compound & symmetry & case & method & remark & result & measured \\
\hline
cubic Ni$_{4}$Cu$_{3}$BiO$_{12}$ & Im$\bar{3}$ & - & r2SCAN+U & - & D(E$_{F}$) with spin-orbit interaction 0.18 per eV per atom & - \\
trigonal GeAsTe$_{3}$ & P$\bar{3}$1m & - & r2SCAN+SOC & The undoped crystal's own electrons and holes change the coefficient by 10 μV/K or more up to 10¹⁹ per cm³ at 600 K and up to 10²⁰ at 900 K, and the second set's often at heavier doping and lower temperature too. Those values, of which some even have their sign reversed, hang on the gap, and on giving electrons and holes the same relaxation time. r2SCAN usually makes a gap too narrow. HSE06 gives these bands a gap of 0.53 eV & undoped Seebeck coefficient α at 300 K (scattering rate ∝ DOS) -520 μV K⁻¹; undoped Seebeck coefficient α at 600 K (scattering rate ∝ DOS) -252 μV K⁻¹; undoped Seebeck coefficient α at 900 K (scattering rate ∝ DOS) -170 μV K⁻¹ & - \\
FeSi2 & P4/mmm & -0.8% biaxial strain in the (001) plane & DFT (LDA) & - & average volume per atom 11.9 Å³ per atom & unstrained FeSi2 (P4/mmm): volume 12.88 Å³/atom (diffraction) \\
triclinic C$_{6}$H$_{5}$O$_{4}$N$_{3}$ & P$\bar{1}$ & - & r2SCAN+rVV10 & - & average volume per atom 9.7 Å³ per atom & volume 10.06 Å³/atom (85 K, diffraction) \\
MgHfNiRh & F-43m & - & DFT (r2SCAN) & - & ε$_{1}$ at 633 nm 2.3; imaginary part of the dielectric constant at a wavelength of 633 nm 7.7 & - \\
rhombohedral SnZn$_{3}$Rh$_{4}$ & R$\bar{3}$m & - & DFT (r2SCAN) & - & density of states at the Fermi energy 0.30 per eV per atom & - \\
NbReSi & Ima2 & - & DFT (r2SCAN) & - & mean imaginary part of the interband dielectric function from 800 to 2500 nm 33 & - \\
Mg4Zr5 & P63/mmc & - & DFT (r2SCAN) & - & average volume per atom 22.6 Å³ per atom & - \\